Simulation summary

Within GFN1-xTB (tight binding), ordered Sn0.375Ge0.625 (I-42m, no. 121) is found to have a volume per atom of 20 A^3/atom.

MnPd9Ag2 (P4/mmm) was studied in r2SCAN, where its volume per atom equals 15 A^3/atom.

CrAuAl2 (Cmmm, no. 65) was studied in r2SCAN, where its volume per atom equals 17 A^3/atom.

TlScO2 (Ima2, no. 46) was studied in MACE-MPA-0 (machine-learned potential), where its volume per atom equals 19 A^3/atom.

Si4C3 (I213) was studied in r2SCANh, where its volume per atom equals 12 A^3/atom.

Within r2SCAN, RhPt2AlGa (Cmmm, no. 65) (+1.2% (100) biaxial strain) is found to have a volume per atom of 15 A^3/atom.

Within GAM, beta-Li3N (P63/mmc) is found to have a volume per atom of 9 A^3/atom. As measured, Li3N (P6/mmm) has a volume of 11.36 Å³/atom (diffraction).

Within r2SCAN, Er3Cu4Sn4 (C2/m, no. 12) is found to have a volume per atom of 20 A^3/atom.

Within r2SCAN+rVV10, SrTeSe2 (Pm, no. 6) is found to have a volume per atom of 31 A^3/atom.

Within r2SCAN, V2BeB5 (Cm, no. 8) is found to have a volume per atom of 8 A^3/atom.

SnN2Se2 (C2/m, no. 12) was studied in r2SCAN+rVV10, where its volume per atom equals 25 A^3/atom.

Zr4MnFe3 (P4/mmm, no. 123) was studied in r2SCAN, where its volume per atom equals 17 A^3/atom.

ordered In0.5Ga0.5S (R3m, no. 160) (+0.5% [0001] uniaxial strain) was studied in r2SCAN+D3(BJ), where its volume per atom equals 24 A^3/atom.

MoSiGe (P3_212, no. 153) (at p = 6 GPa) was studied in HISS, where its volume per atom equals 13 A^3/atom.

SiTe (silicon monotelluride) (Cmc2_1, no. 36) was studied in r2SCAN+rVV10, where its volume per atom equals 29 A^3/atom.

ordered Sb2Te0.5Se2.5 (R-3m, no. 166) was studied in r2SCAN+rVV10, where its volume per atom equals 28 A^3/atom.

Within r2SCAN, In2RuO5 (P-3c1, no. 165) is found to have a volume per atom of 12 A^3/atom.

Al2Ir (C2/m, no. 12) was studied in r2SCAN, where its volume per atom equals 14 A^3/atom.

Sc3Pd4Ge4 (Immm, no. 71) was studied in r2SCAN+rVV10, where its volume per atom equals 17 A^3/atom.

Pb3MgSeTe3 (Amm2, no. 38) was studied in r2SCAN, where its volume per atom equals 32 A^3/atom.

Mg3B7O13F (R3c, no. 161) was studied in r2SCAN, where its volume per atom equals 9 A^3/atom.

TiCuBi (Pmma) was studied in r2SCAN+rVV10, where its volume per atom equals 21 A^3/atom.

ScVN2 (P6_3/mmc, no. 194) was studied in r2SCAN, where its volume per atom equals 10 A^3/atom.

GeTiSe3 (R-3) was studied in r2SCAN+D3(BJ), where its volume per atom equals 23 A^3/atom.

PtSnS2Se2 (Pm) (at 6 GPa) was studied in r2SCAN+D3(BJ), where its volume per atom equals 20 A^3/atom.

Te2SeSO8 (Cm, no. 8) (+0.5% [010] uniaxial strain) was studied in r2SCAN, where its volume per atom equals 15 A^3/atom.

Y8NiCu2 (C2/m, no. 12) was studied in r2SCAN, where its volume per atom equals 26 A^3/atom.

Within HSE06, PbZrO3 (lead zirconium oxide) (P2_1/m, no. 11) is found to have a volume per atom of 14 A^3/atom. Experiment gives PbZrO3 (Pbam) a volume of 14.25 Å³/atom (300 K, diffraction).

Within r2SCAN+D3(BJ), C2H6Hg2O6S2 (C2/c, no. 15) (at p = 6 GPa) is found to have a volume per atom of 10 A^3/atom.

Within r2SCAN+rVV10, MnSc2HfSe6 (P6_3/mcm, no. 193) is found to have a volume per atom of 24 A^3/atom.

Fr2CuCrS4 (Fddd, no. 70) was studied in r2SCAN+rVV10, where its volume per atom equals 29 A^3/atom.

Within r2SCAN, MnCo5Ga4 (R-3m) is found to have a volume per atom of 12 A^3/atom.